La2Ni4PdSb3 (P-4m2)
functional: r²SCAN
energy above the convex hull: 45 meV atom⁻¹
cohesive energy: 4.53 eV atom⁻¹
DOS at the Fermi level: 0.63 per eV per atom
unrenormalised electronic heat capacity coefficient: 15.0 mJ/(mol K²)
D_calc: 8.42 g cm⁻³
ΔH_f (incl. SOC): -0.704 eV atom⁻¹

Ba2Li2O6Ru (C2/m)
functional: r²SCAN
energy above the convex hull: 39 meV atom⁻¹
cohesive energy: 4.89 eV atom⁻¹
DOS at the Fermi level: 0.37 per eV per atom
unrenormalised electronic heat capacity coefficient: 9.7 mJ/(mol K²)
D_calc: 5.76 g cm⁻³

ordered Sr0.5Ca0.5TiN2 (P4mm)
functional: r²SCAN
C_V at 50 K: 11.6 J/(mol K)
C_V at 100 K: 32.8 J/(mol K)
C_V at 200 K: 61.2 J/(mol K)
C_V at 298 K: 76.4 J/(mol K)
C_V at 600 K: 92.4 J/(mol K)
C_V at 1000 K: 96.8 J/(mol K)

CoNiZr2 (P2_1/m), (1 0 0)-oriented surface, 9.8 Å thick
functional: PBEsol+DMFT
coefficient of the T-linear term in the electronic heat capacity: 7.804 mJ/(mol K²)

ordered Hf2.5Zr0.5C2 (C2/m)
functional: r2SCAN, harmonic, at constant volume
molar heat capacity at constant volume at 298 K (harmonic, r²SCAN): 100.0 J/(mol K)

CuPd6Y (P4/mmm)
functional: r²SCAN
energy above the convex hull: 38 meV atom⁻¹
cohesive energy: 4.52 eV atom⁻¹
DOS at the Fermi level: 0.89 per eV per atom
unrenormalised electronic heat capacity coefficient: 16.88 mJ/(mol K²)
D_calc: 10.44 g cm⁻³

V6Ge2P (P-62m)
functional: PBEsol+DMFT
coefficient of the T-linear term in the electronic heat capacity: 34.362 mJ/(mol K²)

ruthenium monoboride (RuB) (Immm), (1 0 0)-oriented surface, 4.3 Å thick
functional: PBEsol+DMFT
coefficient of the T-linear term in the electronic heat capacity: 4.682 mJ/(mol K²)

Hf3P4V (P3m1)
functional: r²SCAN
energy above the convex hull: 35 meV atom⁻¹
cohesive energy: 5.93 eV atom⁻¹
DOS at the Fermi level: 0.26 per eV per atom
unrenormalised electronic heat capacity coefficient: 4.96 mJ/(mol K²)
D_calc: 8.56 g cm⁻³
ΔH_f (incl. SOC): -1.270 eV atom⁻¹

Al3AuSr2 (Fmmm)
functional: r²SCAN
energy above the convex hull: 64 meV atom⁻¹
cohesive energy: 3.39 eV atom⁻¹
DOS at the Fermi level: 0.55 per eV per atom
unrenormalised electronic heat capacity coefficient: 7.80 mJ/(mol K²)
D_calc: 4.70 g cm⁻³
ΔH_f (incl. SOC): -0.438 eV atom⁻¹

Rh2NiSb (I4/mmm)
functional: r²SCAN
energy above the convex hull: 23 meV atom⁻¹
cohesive energy: 4.78 eV atom⁻¹
DOS at the Fermi level: 0.69 per eV per atom
unrenormalised electronic heat capacity coefficient: 6.48 mJ/(mol K²)
D_calc: 11.12 g cm⁻³
ΔH_f (incl. SOC): -0.252 eV atom⁻¹

AsCu2O7V (Cm)
functional: harmonic phonons (r2SCAN+U, with PBEsol+U's Born charges)
vibrational entropy at 298 K (r2SCAN+U): 236 J/(mol K)
vibrational heat capacity C_v at 298 K from r2SCAN+U harmonic phonons: 202 J/(mol K)
wavenumber of the softest cell-doubling mode from r²SCAN+U (negative when imaginary): 43 cm^-1
first phononic bandgap edge ratio f_upper/f_lower from r2SCAN+U (1 when there is no gap): 1.03
r2SCAN+U wavenumber of the highest optical mode at Γ excluding the non-analytical term: 987 cm^-1
largest imaginary phonon frequency (r2SCAN+U, reported as negative, 0 if none): 0 cm^-1

CuAu-type copper indium selenide (CuInSe2)
functional: GGA-PBEsol
lowest Γ-point phonon frequency excluding acoustic modes (imaginary reported as negative): 49.93 cm^-1
orientation-averaged linear thermal expansion coefficient α_L(300 K): 6.954 10⁻⁶/K
Grüneisen parameter at 300 K: 0.804
C_P(T = 300 K): 96.00 J/(mol K)
298.15 K entropy: 158.40 J/(mol K)
experiment: CuInSe2 (I-42d): standard entropy 158.2 J/(mol K) (298.15 K, adiabatic calorimetry); CuInSe2 (chalcopyrite, I-42d): linear thermal expansion coefficient 6.6 10⁻⁶/K (300 K)

Al3CuRu2 (P4/mmm)
functional: PBEsol+DMFT
coefficient of the T-linear term in the electronic heat capacity: 4.200 mJ/(mol K²)

D022 Pt3V (I4/mmm), (100) biaxial strain, ε_∥ = +3%, ε_⊥ = 0
functional: PBEsol+DMFT
coefficient of the T-linear term in the electronic heat capacity: 19.436 mJ/(mol K²)

CuNbPt (P-6m2)
functional: r²SCAN
energy above the convex hull: 47 meV atom⁻¹
cohesive energy: 5.76 eV atom⁻¹
DOS at the Fermi level: 0.65 per eV per atom
unrenormalised electronic heat capacity coefficient: 4.59 mJ/(mol K²)
D_calc: 13.12 g cm⁻³
ΔH_f (incl. SOC): -0.426 eV atom⁻¹